DFT results

Compound	Symmetry	Case	Functional	Theoretical electronic band gap [eV]	measured
K3Cu3MnF12	C2/c	-	HSE06	3.75	-
orthorhombic Ti3Li4O8	F222	-	HSE06	3.58	-
Rb2AgBiBr6	I4/m	-	HSE06	2.57	-
rhombohedral NaTaO3 (sodium tantalate)	R3c	-	r²SCAN+rVV10	3.43	NaTaO3 (phase not stated): band gap = 4.0 eV (powder, NiO-loaded photocatalyst)
hexagonal Ga3Pt2Ba	P6/mmm	-	r2SCAN	0.00	-
KAgThS3	Cmcm	-	r2SCAN	2.90	-
orthorhombic WFeCs3O5	Cmc21	-	r²SCAN+U	2.24	-
cubic BN (boron nitride)	F-43m	-	HSE06@PBE	5.86	band gap = 6.2 eV (cubic, indirect)
rhombohedral CdPbF6	R-3	-	HSE06	4.33	-
MnSbS2Cl	Pnma	-	HSE06	2.55	-
rhombohedral In4CdP4Se	R3m	-	HSEsol	1.23	-
monoclinic NaBiS2 (sodium bismuth sulfide)	C2/c	-	G0W0 with spin-orbit coupling	0.65	NaBiS2 (alloy, Fm-3m): band gap = 1.4 eV (nanostructure, optical absorption)
AlB2-type vanadium diboride	P6/mmm	-	LDA	0.00	band gap = 0 eV (a metal, no gap)
orthorhombic SnSO4 (stannous sulfate)	Pnma	-	HSE06	5.27	-
tetragonal Cu2CoMo	P4mm	-	PBE	0.00	-
rock-salt scandium nitride	Fm-3m	-	HSE03	0.76	band gap = 0.9 eV
Sr2WO5	Pna21	-	DD-r²SCANH with spin-orbit coupling	5.44	band gap = 4.0 eV (powder, UV-vis diffuse reflectance)
rock-salt barium sulfide	-	at 1.5 GPa	HSE06@PBE	2.97	BaS (Fm-3m) at ambient pressure: band gap = 3.88 eV
monoclinic Co2Cs2O5	C2/m	-	r²SCAN+U	1.17	-
rock-salt lithium chloride	Fm-3m	-	HSE06	7.98	optical gap = 8.6 eV (lowest absorption peak)
Zn2STe	P-4m2	-	GW (G0W0 from PBE)	1.78	ZnS0.5Te0.5 (alloy): band gap = 2.36 eV
hexagonal AgBaAs	P63/mmc	-	B3PW91	0.94	-
ScCoSi	P-62m	no spin	r2SCAN	0.00	-
tetragonal CuRuNb2	I4/mmm	-	PBE	0.00	-
monoclinic TiTl4Se4	P21/c	-	r²SCAN+rVV10	2.19	-
hexagonal TaAlN2	P63/mmc	-	r2SCAN	1.24	-
hexagonal NbKTe2	P-6m2	-	HSE06	0.98	-
monoclinic KSi2O3N	P21	-	HSE06	6.05	-
In2PSb	R-3m	-	PW91	0.00	-
monoclinic CoZr2P(010) surface	P21/m	7.3 Å film	RPBE	0.00	-
HfPt2Sn	Fm-3m	-	r2SCAN	0.00	-
IrPdSi2	P4/mmm	-	PBE	0.00	-